Benchmark for rhombohedral Bi2Se3 (R-3m)

### Heat capacity at 300 K
| source | value | notes |
|---|---|---|
| r2SCAN+rVV10 | 123.5 J/(K mol Bi2Se3) | calculated |
| measured | 124.3 J/(mol K) | heat capacity, 298 K |
| measured | 132.6 J/(mol K) | heat capacity, single crystal, 298.15 K, low-temperature calorimetry |

### Band gap
| source | value | notes |
|---|---|---|
| hybrid DFT (HSE06) | 0.69 eV | calculated |
| DFT (r2SCAN) | 0.41 eV | calculated |
| LDA (VWN) | 0.23 eV | calculated |
| PBE0 | 1.07 eV | calculated |
| mBJ | 0.63 eV | calculated |
| r2SCAN+D3(BJ) | 0.62 eV | calculated |
| revTPSS | 0.54 eV | calculated |
| DFT (PBE) | 0.16 eV | calculated |
| DFT (PBEsol) | 0.15 eV | calculated |
| HSE03 | 0.46 eV | calculated |
| MS2 | 0.25 eV | calculated |
| GW (G0W0@r2SCAN) | 0.85 eV | calculated |
| GW (G0W0@PBE) | 0.40 eV | calculated |
| GW (G0W0@PBEsol) | 0.41 eV | calculated |
| measured | 0.27 eV | tetradymite, 298 K |

### Lattice thermal conductivity at 300 K
| source | value | notes |
|---|---|---|
| Boltzmann equation in PET-MAD (on a structure that the potential relaxed and DFT didn't), by the Boltzmann equation in a learned potential | 1.8 W/(m K) | calculated |
| Boltzmann equation in r2SCAN+D4 | 1.98 W/(m K) | calculated |
| r2SCAN+rVV10 | 2.1 W/(m K) | calculated |
| Boltzmann equation in the hybrid HSE06+D3, by the Boltzmann equation in HSE06 | 2.47 W/(m K) | calculated |
| measured | 0.024 W/(cm K), or 2.4 W/(m K) | thermal conductivity, 298 K, lattice part |

### Debye temperature
| source | value | notes |
|---|---|---|
| OFR2 | 162 K | calculated |
| vdW-DF-cx | 182 K | calculated |
| BEEF-vdW | 111 K | calculated |
| r2SCAN+rVV10 | 171 K | calculated |
| rVV10 | 177 K | calculated |
| DFT-LDA | 192 K | calculated |
| DFT (r2SCAN) | 138 K | calculated |
| PBE+D3 | 183 K | calculated |
| r2SCANh | 150 K | calculated |
| vdW-DF2 | 151 K | calculated |
| r2SCAN+D3 | 170 K | calculated |
| DFT (PBE) | 69.3 K | calculated |
| DFT (PBEsol) | 170 K | calculated |
| optB88-vdW | 172 K | calculated |
| measured | 182 K | calorimetric, low-temperature specific heat |
| measured | 180 K | - |

### Lattice constant a
| source | value | notes |
|---|---|---|
| PBE+D3(BJ) | 4.144 Å | calculated |
| SCAN | 4.158 Å | calculated |
| LAK | 4.263 Å | calculated |
| r2SCAN0 | 4.141 Å | calculated |
| r2SCAN+D3 | 4.142 Å | calculated |
| DFT-LDA | 4.103 Å | calculated |
| DFT (r2SCAN) | 4.164 Å | calculated |
| DFT (PBE) | 4.189 Å | calculated |
| vdW-DF3-opt2 | 4.167 Å | calculated |
| r2SCAN+rVV10 | 4.144 Å | calculated |
| revTPSS | 4.139 Å | calculated |
| DFT (PBEsol) | 4.129 Å | calculated |
| OFR2 | 4.127 Å | calculated |
| MS2 | 4.128 Å | calculated |
| measured | 4.134 Å | rhombohedral layered, single crystal, hexagonal setting, X-ray diffraction |
| measured | 4.138 Å | - |
| measured | 4.129 Å | C33 |

### Grüneisen parameter at 300 K
| source | value | notes |
|---|---|---|
| r2SCAN+rVV10 | 0.94 | calculated |
| measured | 1.4 | - |

### Static dielectric constant
| source | value | notes |
|---|---|---|
| r2SCAN+rVV10 | 57.9 | calculated |
| r2SCAN and r2SCAN+rVV10 | 57.9 | calculated |
| r2SCAN+D4 | 58.7 | calculated |
| measured | 113 | rhombohedral tetradymite, in the basal plane |
| measured | 100 | rhombohedral layered (tetradymite type), single crystal, in the basal plane, 300 K, far-infrared reflectivity |
| measured | 96 | in the basal plane, 298 K, free-carrier (Drude) part separated, infrared reflectance oscillator fit |